Crystal  Symmetry  Case  Functional  Remark  Result  experiment
amorphous La<sub>0.6</sub>Al<sub>0.21</sub>Hf<sub>0.19</sub>O<sub>1.595</sub>  -  -  r2SCAN+rVV10  a learned potential made the glass; this method failed its lab check; its conductivities tend to be low  Allen-Feldman thermal conductivity at 600 K 0.831 W/mK  -
B2 TiCo  #221  palladium dopant on a titanium site, 1 in 16  r2SCAN+rVV10  -  density of states within about 0.4 eV of the Fermi energy 0.555 states/eV per atom; near-E<sub>F</sub> spin polarization 52.38 %; net magnetic moment of the simulation cell (spin only) 11.5 Bohr magnetons; max. atomic spin moment m<sub>s</sub> 1.359 Bohr magnetons  -
Bi<sub>3</sub>Ga<sub>5</sub>O<sub>12</sub>  #230  nitrogen dopant on an oxygen site, in the growth that favours it most  r2SCAN with HSE06 band edges  -  formation energy (E<sub>F</sub> = E<sub>g</sub>/2) 2.25 eV  -
SrSnSeO<sub>6</sub>  #149  -  PBEsol+D3(BJ)  -  CBM effective mass 0.51 mₑ  -
orthorhombic nickel monogermanide  #62  -  AM05  -  volume 13.1 A^3/atom  volume = 13.40 Å³/atom (diffraction)
C<sub>20</sub>H<sub>20</sub>AsF<sub>6</sub>O<sub>4</sub>S<sub>12</sub>  #2  at 2 GPa  PBEsol+D3  -  density of states within about 0.4 eV of the Fermi energy 0.069 states/eV per atom  -
Ba<sub>2</sub>GdInSe<sub>5</sub>  #36  -  HSE06+D3  -  cell parameter a 4.235 Å; unit cell dimension b 18.475 Å; cell length c 13.126 Å  a = 4.269, b = 18.79, c = 13.269 Å (153 K, diffraction, on the paper's own axes)
Mg2CuSn  P4/mmm  -  r2SCAN  -  volume 19.3 A^3/atom  -
SrZnBi2  I4/mmm  -  HSE06 + spin-orbit coupling  -  S<sub>undoped</sub>(300 K) -6 μV/K; S<sub>undoped</sub>(600 K) -33 μV/K; S<sub>undoped</sub>(900 K) -43 μV/K  -
Y<sub>2</sub>AuZn<sub>3</sub>Al<sub>4</sub>  #115  -  r2SCAN  -  D(E<sub>F</sub>) 0.31 per eV per atom  -
Co<sub>4</sub>ZnGa<sub>3</sub>  #166  -  HSE06  -  calculated E<sub>gap</sub> 0.00 eV  -
4H-carborundum  -  vanadium dopant on a silicon site complexed with a sulfur dopant on a carbon site  HSE06  -  (2+/3+) triple donor level above the valence band 0.21 eV; (2+/3+) triple donor level below the conduction band 2.93 eV; (+/2+) double donor level above the valence band 0.95 eV; (+/2+) double donor level below the conduction band 2.19 eV; (0/+) donor level above the valence band 2.80 eV; (0/+) donor level below the conduction band 0.34 eV  -
CoGa  #198  -  AM05  -  calculated E<sub>gap</sub> 0.00 eV  -
Ta2Ti3C2N3  P3m1  on the lattice of Ta2Mo3C2N3  HSE06  -  net spin moment 0.19 μB/atom  -
Ti2FePtSb2  I-42d  As on Sb's site, in the growth that favours it most  r2SCAN with HSE06 band edges  -  formation energy (E<sub>F</sub> = E<sub>g</sub>/2) 0.48 eV  -
orthorhombic ZrSi(001) on tetragonal BaS<sub>3</sub>(101)  -  -  r2SCAN+rVV10  -  minimum atom–atom distance between film and substrate 2.16 Å; interface dipole -0.01 eV  -